r²SCAN+SOC predicts that Cu2ZnSnTe2Se2 [Fmm2] (remark: The undoped crystal's own electrons and holes change the coefficient by 10 μV/K or more up to 10²⁰ per cm³ at 300 K, up to 10²⁰ at 600 K and up to 10²¹ at 900 K, and the second set's often at heavier doping and lower temperature too. Those values hang on the overlap, and on giving electrons and holes the same relaxation time. r2SCAN can close a real gap. HSE06 gives these bands a gap of 0.19 eV) has a n_i at room temperature of 5.2e+19 cm^-3, a n_i at 600 K of 7.1e+19 cm^-3 and a n_i at 900 K of 1.1e+20 cm^-3.

SevenNet-l3i5 (machine-learned potential) gives orthorhombic Ag2ZnGeS2Se2 [Fmm2] a min. optical phonon freq. at Γ (imag. as negative) of 39.49 cm^-1.

PBEsol+DMFT gives tetragonal Pd5Cd [P4/mmm] a highest long-lived on-site d-electron moment in the paramagnetic (PM) phase of 0.166 Bohr magnetons, a largest instantaneous d-shell magnetic moment of 0.717 Bohr magnetons and a quasiparticle mass renormalisation of 1.254.

r2SCAN meta-GGA predicts that hexagonal BaZn(CO3)F2 [P63/m] has an ion-clamped dielectric constant of 2.79, an ε_ionic of 7.59, a n of 1.67, a birefringence of 0.105, a reflectance R (hν < E_g) of 0.063 and an electronic contribution to the polarizability of 8.92 Å³ per formula unit.

r2SCAN meta-GGA gives tetragonal Ta2NbPd [P4/mmm] a distance between the nearest tantalum and niobium atoms of 2.80 angstrom and a distance between the nearest tantalum and palladium atoms of 2.84 angstrom.

r2SCAN meta-GGA gives orthorhombic Ba3CaSn2 [Ibam] a m_h* (∥ a) of 0.33 m_0, a c-axis hole mass m_h,c of 0.44 m_0 and a hole eff. mass (b direction) of 1.2 m_0.

r2SCAN meta-GGA predicts that monoclinic Ni2In9 [P2/m] has a density of states at the Fermi level of 0.40 per eV per atom.

r²SCAN+U+rVV10 gives rhombohedral CsRb2Mn3Cl9 [R-3m] a largest sphere-integrated spin magnetisation of 4.46 Bohr magnetons.

HSE06 hybrid DFT predicts that tetragonal perovskite potassium niobate (uniaxial [001] strain of -4.5%) (remark: doubtful: two programs disagree under PBEsol) has a ⟨d_NN⟩ of 2.148 angstrom and a d_min(O–first shell) of 1.975 angstrom.

r²SCAN+rVV10 with HSE06 band edges predicts that Va(Te) in tetragonal Cd3ZnTe4 [I-42m] (optimal growth conditions for forming the defect) has a formation energy (charge +2, Fermi level at VBM) of 0.32 eV, a formation energy (charge +1, Fermi level at VBM) of 1.48 eV, a formation energy (charge 0, Fermi level at VBM) of 1.72 eV, a formation energy (charge -1, Fermi level at VBM) of 3.39 eV, a formation energy (charge -2, Fermi level at VBM) of 4.78 eV and a formation energy (charge -3, Fermi level at VBM) of 7.34 eV.

r2SCAN meta-GGA predicts that triclinic Ga6Al2P7Sb [P1] has a theoretical largest energy gap near the Fermi level of 1.102 eV and a theoretical gap between the highest occupied and lowest unoccupied levels of 1.102 eV.

r²SCAN+rVV10 predicts that glassy Al–Zr–Ga–Ti–O (14.3 at.% Al, 14.3 at.% Zr, 6.2 at.% Ga, 1.8 at.% Ti and 63.2 at.% O) (remark: a learned potential made the glass) has a harmonic specific heat at 100 K of 0.194 J/g·K, a harmonic specific heat at 150 K of 0.315 J/g·K, a harmonic specific heat at 200 K of 0.414 J/g·K, a harmonic specific heat at 250 K of 0.491 J/g·K, a harmonic specific heat at room temperature of 0.550 J/g·K and a harmonic specific heat at 400 K of 0.626 J/g·K.

r2SCAN meta-GGA gives tetragonal Hf2TiZn [P4/mmm] a ρλ along the worst axis of 17.8 ×10⁻¹⁶ Ω m².

r2SCAN meta-GGA gives hexagonal Fe3InSn5 [P6/mmm] a mean atomic volume of 22 Å^3/atom.

HSE06 hybrid DFT predicts that an atomically thin sheet of K2O (potassium oxide) has an ionization energy of 2.4 eV.

r2SCAN meta-GGA predicts that ErMnNi4 [F-43m] has a density of states at the Fermi level of 0.82 per eV per atom.

HSE06 hybrid DFT gives Sb(Sn) in orthorhombic MgSn2O3 [Pnma] (Wyckoff position 4c at (0.36, 0.25, 0.83)) (remark: further charges may be stable) an E(+1/−1) - E_VBM of 1.28 eV, an E_CBM - E(+1/−1) of 0.35 eV, an E(−1/−3) - E_VBM of 1.42 eV and an E_CBM - E(−1/−3) of 0.20 eV.

r²SCAN, from the optical spectrum predicts that orthorhombic TaNi2Rh [Amm2] has a Drude plasma energy ħω_p of 2.08 eV.

Stillinger-Weber (force field) gives rhombohedral Hg5S2Se3 [R3m] a bulk modulus of 58 GPa.

GGA-PBEsol predicts that rhombohedral KHBr2 [R-3m] has a min. optical phonon freq. at Γ (imag. as negative) of 53.67 cm^-1, a direction-averaged optical dielectric constant of 2.404, a static refractive index n(0) averaged over directions of 1.551 and a birefringence (n_e − n_o) of 0.267.

an estimate of Ce³⁺'s light (PBEsol ΔSCF and a learned potential's force constants, scaled to measurement) gives orthorhombic CaGdLuO4 [Imma] an est. Ce(III) 5d-to-4f transition energy in emission of 2.41 eV.

r2SCAN meta-GGA gives tetragonal LiCmTiO4 [P4/nmm] a mean atomic volume of 12 Å^3/atom.

r2SCAN meta-GGA gives orthorhombic TiPt [Pnma] an ε″ (interband, 0.5 eV) of 40, an ε″ (interband, 0.75 eV) of 25, an ε″ (interband, 1 eV) of 26, an ε″ (interband, 1.25 eV) of 28, an ε″ (interband, 1.5 eV) of 33 and an ε″ (interband, 2 eV) of 22.

r2SCAN meta-GGA gives the (001) surface of ThNi2Si2 [I4/mmm] (ending in half a plane of Th over Si) a direction-averaged surface stress (tensile positive) of 1.5 N/m.